{"formula": "Ru4Ni intermetallic", "sg": "Immm, no. 71", "case": "(010) face, 3.7 Å film", "xc": "optB86b-vdW", "computed E_gap [eV]": 0.00}
{"formula": "Y2TaN3O", "sg": "Immm, no. 71", "xc": "MVS", "computed E_gap [eV]": 0.80}
{"formula": "Zn3Co2Al4O12", "sg": "C2/m", "xc": "HSE06 hybrid DFT", "computed E_gap [eV]": 4.41}
{"formula": "titanium molybdenum rhenium sulfide TiMoReS6", "sg": "P3m1, no. 156", "case": "at 2 GPa", "xc": "HSE06 hybrid DFT", "computed E_gap [eV]": 0.00}
{"formula": "In4SeS4", "sg": "C2/m, no. 12", "xc": "r2SCAN meta-GGA", "computed E_gap [eV]": 0.00}
{"formula": "potassium europium tantalum oxide K2EuTa5O15", "sg": "Pbam, no. 55", "xc": "HSE06 hybrid DFT", "computed E_gap [eV]": 2.30}
{"formula": "CuGaS1.792Se0.208", "sg": "I-42d, no. 122", "case": "random substitutional alloy", "xc": "HSE06 hybrid DFT", "computed E_gap [eV]": 2.05}
{"formula": "AgAsSe2", "sg": "P4mm", "xc": "HSE06 hybrid DFT", "computed E_gap [eV]": 0.00, "lab value": "AgAsSe2 (rocksalt (B1), Fm-3m): band gap = 0.9 eV"}
{"formula": "calcium titanium oxide Ca6TiO8", "sg": "Fm-3m, no. 225", "xc": "r2SCAN meta-GGA", "computed E_gap [eV]": 3.98}
{"formula": "BaMgSn3", "sg": "I-4m2", "xc": "HSE06 hybrid DFT", "computed E_gap [eV]": 0.00}
{"formula": "rubidium potassium plutonium oxide Rb2KPu2O7", "sg": "I4/mmm, no. 139", "xc": "r2SCAN meta-GGA", "computed E_gap [eV]": 0.00}
{"formula": "BaCaBi3 intermetallic", "sg": "Pnna, no. 52", "xc": "r²SCAN+rVV10", "computed E_gap [eV]": 0.00}
{"formula": "plutonium carbide Pu2C3", "sg": "I-43d, no. 220", "xc": "r2SCAN meta-GGA", "computed E_gap [eV]": 0.00, "lab value": "band gap = 0 eV (a metal, no gap)"}
{"formula": "BaMg2Al2N4", "sg": "Cm", "xc": "r²SCANh", "computed E_gap [eV]": 3.33}
{"formula": "magnesium cadmium mercury oxide MgCd2HgO4", "sg": "R3m, no. 160", "xc": "PBE0+SOC", "computed E_gap [eV]": 1.42}
{"formula": "Be2SnGeP4", "sg": "I-4", "case": "-1.5% biaxial strain in the (001) plane", "xc": "TASK", "computed E_gap [eV]": 1.29}